nickel manganite [Imma], start: r²SCAN | G₀W₀@r²SCAN | r2SCAN+G0W0 band gap: 1.07 eV | spin-conserving E_g^dir (G0W0/r²SCAN): 1.20 eV | spin splitting of the conduction band edge (r2SCAN+G0W0): 0.68 eV | quasiparticle spin splitting of the VB edge in r²SCAN-based G_0W_0: 0.23 eV
tetragonal BaO2 [I4/mmm] | r²SCAN | D_calc: 5.65 g cm⁻³ | cohesive energy E_c: 4.66 eV atom⁻¹; vs measured: density 5.43 g/cm³ (tetragonal)
Au2TeS [Pmn21] | r²SCAN+D4 | D_calc: 8.83 g cm⁻³
PdSr₄Ba₃ [I4/m] | r²SCAN | max. atomic moment: 0.09 μB | magnetization: 0.01 T | magnitude of the spin polarisation P at the Fermi energy: 18 % | E(lowest non-FM order) − E(FM): 23 meV per magnetic atom
ScCuRb₂Cl₆ [Fm3̄m] | r²SCAN+rVV10 | D_calc: 3.31 g cm⁻³ | formation energy with respect to competing phases: 16 meV per atom | cohesive energy E_c: 3.88 eV atom⁻¹
rock-salt calcium selenide, +2% uniaxial strain parallel to [001] | GGA-PBEsol | volume per atom: 25.6 Å^3/atom
cesium hexafluorotantalate [Ia3̄] | r²SCAN | magnetization M: 0.00 μB per atom
Li3Sb [Fm-3m], -0.75% uniaxial strain along [111] | r²SCAN | volume per atom: 17.3 Å^3/atom; vs measured: unstrained Li3Sb (Fm-3m): volume 17.75 Å³/atom (diffraction)
rubidium pentasulfide [C2] | DD-r²SCANH with spin-orbit coupling | calculated band gap: 3.61 eV
La₈I₇ [P6̄m2] | r²SCAN+rVV10 | D_calc: 6.44 g cm⁻³ | cohesive energy E_c: 4.06 eV atom⁻¹
AlB2-type tantalum diboride [P6/mmm] | revPBE | DOS near E_F (about ±0.4 eV): 0.321 states/eV per atom
wurtzite BP [P63mc] | GLLB-SC | hole effective mass (harmonic mean over directions): 0.367 m0
NbTa₃N₄O₄ [Cm], +2% biaxial strain parallel to (001) | mBJ | m_e*: 1.48 m0
Bi₂GeTe₄ [R3̄m] | r²SCAN+rVV10 | formation energy per atom: -0.20 eV atom⁻¹; vs measured: formation enthalpy -149.8 kJ/mol (298 K, EMF)
AlOHF₂ [Cmm2] | r²SCAN | calculated band gap: 5.93 eV
Ta₂BaNa₂O₇ [I4mm] | r²SCAN | magnetization M: 0.00 μB per atom